DFT results

compound  space group  case  expt.  functional  remark  result
ZnAl4Sb4S  R3m  +1.12% shear strain between [0001] and [1-100]  -  r2SCAN meta-GGA  -  lowest ω_opt(Γ) (< 0 if imaginary) 39.09 cm^-1
Sc2Mg2Zn  I4/mmm  -  -  r2SCAN meta-GGA  -  optical reflectivity R at 450 nm 54 %; optical reflectivity R at 550 nm 62 %; optical reflectivity R at 633 nm 65 %; optical reflectivity R at 650 nm 65 %
CaZnGe  Pnma  -  -  r2SCAN meta-GGA  -  Ca 3d contribution to N(E_F) in states per eV per Ca atom 0.13; Zn 3d contribution to N(E_F) in states per eV per Zn atom 0.004; Ge 4s contribution to N(E_F) in states per eV per Ge atom 0.007; Ge 4p contribution to N(E_F) in states per eV per Ge atom 0.12
Cs2NdInCl6  P21/c  -  -  r2SCAN+rVV10  -  main component V_zz of the EFG tensor at Cs 2.34 ×10²¹ V/m²; η of the EFG at Cs 0.85; Cs NQCC (absolute value) 0.194 MHz; position of the highest-frequency peak in the cesium NQR spectrum 0.038 MHz; main component V_zz of the EFG tensor at In 1.29 ×10²¹ V/m²; η of the EFG at In 0.33
Ba2Cu2FeF12  P-1  (010) surface, terminated by a half-occupied layer of F, with a half-occupied layer of F, a half-occupied layer of Fe, a half-occupied layer of F, a half-occupied layer of F and F beneath  -  r2SCAN meta-GGA  -  outward relaxation of surface F atoms relative to the slab center -0.24 Å
MgNb2V2O8  C2  -  -  r2SCAN+U  -  minimum Nb–O interatomic distance 1.86 Å; minimum Mg–O interatomic distance 1.98 Å; minimum V–O interatomic distance 2.05 Å
C9H13CuIN9S3  P-1  -  -  r2SCAN+rVV10  -  average Cu Bader charge 0.64 e; average C Bader charge 0.74 e; average N Bader charge -0.97 e; average H Bader charge 0.14 e; average S Bader charge 0.10 e; average I Bader charge -0.67 e
FeTi gate electrode on amorphous Al2O3  -  -  -  r2SCAN meta-GGA  a learned potential made the glass  separated-electrode WF 3.319 eV; unrelaxed interfacial separation energy per unit area 3.143 J/m^2
LaRh3Si2  Imma  -  -  r2SCAN meta-GGA  -  (1/ρ)(dρ/dT) at 300 K 0.38 % per K; specific electrical resistance at 77 K 2.9 μΩ cm; ρ_wire (8 nm, 300 K, best of three axes) 32 μΩ cm; current-weighted electron mean free path at 300 K 24 nm; Drude scattering time τ at 300 K 37 fs; electronic part of the thermal conductivity at 300 K derived from the electrical resistivity via the W–F law 39 W m⁻¹ K⁻¹
Ge4SiO4TeSe5  C2  -  -  r2SCAN meta-GGA  -  bulk elastic modulus 13 GPa
CdIn5O8  F-43m  -  -  r2SCAN+rVV10  -  a-axis plasma frequency 2.93 eV; plasma frequency along the b axis 2.93 eV; plasma energy along the c direction 2.93 eV; maximum plasma frequency over all directions 2.93 eV
Mg3Pt5  Cmmm  (111) surface  -  r2SCAN meta-GGA  -  surface energy per unit area 1.72 J/m^2
Ta2Ni2Pt  P4/mbm  -  -  r2SCAN meta-GGA  -  main component V_zz of the EFG tensor at Ta 12.9 ×10²¹ V/m²; Ta NQCC (absolute value) 988 MHz; position of the highest-frequency peak in the tantalum NQR spectrum 195 MHz; main component V_zz of the EFG tensor at Ni 5.84 ×10²¹ V/m²; η of the EFG at Ni 0.10
Sr2SeH2  I4/mmm  -  -  AM05  -  lowest ω_opt(Γ) (< 0 if imaginary) 96.67 cm^-1; mean electronic dielectric constant ε_∞ 5.186; directionally averaged long-wavelength refractive index 2.277; signed birefringence (n_ε − n_ω) 0.013
IrRu3  Pm-3m  -  -  HSE12  -  electronic DOS in a window of about ±0.2 eV centered on the Fermi energy 0.548 states/eV per atom; average electron speed at the Fermi level 9.983 10⁵ m/s
ordered Mg0.5Hg0.5S  I-42d  -  -  HSE06 hybrid DFT  -  computed energy band gap 2.26 eV
Ca2In  Pnma  +1% biaxial strain in the (001) plane  unstrained Ca2In (Pnma): volume = 32.53 Å³/atom (diffraction)  GGA-PBEsol  -  atomic volume 31.3 A^3/atom
Ba2Bi  I4/mmm  (001) surface, Ba-terminated, with Bi beneath  -  r2SCAN+rVV10  -  work function 1.74 eV
ScGaAl2N4  Pmm2  -  -  r2SCAN+rVV10  doubtful: it includes the strain energy of another functional's geometry  E_f -1.45 eV atom⁻¹
Mo2Ga4Al3  C2/m  -  -  r2SCAN meta-GGA  -  ρλ figure of merit along the worst transport axis 27.7 ×10⁻¹⁶ Ω m²
Mo3Ru on amorphous HfO2  -  -  -  r2SCAN meta-GGA  a learned potential made the glass; this method failed a lab check: effective work function on HfO₂  effective work function of the metal on the dielectric 3.89 eV
Sc4In3Sn  Pmm2  -  -  r2SCAN meta-GGA  -  main component V_zz of the EFG tensor at Sn -8.12 ×10²¹ V/m²; η of the EFG at Sn 0.23
ordered BaSe0.5S0.5  R-3m  nitrogen dopant on a sulfur site (N_S)  -  r2SCAN+rVV10 with HSE06 band edges  -  (0/−1) level relative to the valence band maximum 1.82 eV; (0/−1) level's depth below the conduction band minimum 1.08 eV
NaW2O5(AsO4)  P212121  -  -  r2SCAN shifted to the HSE06 gap  -  RI at 589 nm (along a) 2.11; refractive index along the b axis at 589 nm 2.10; n (E ∥ c, λ = 589 nm) 2.02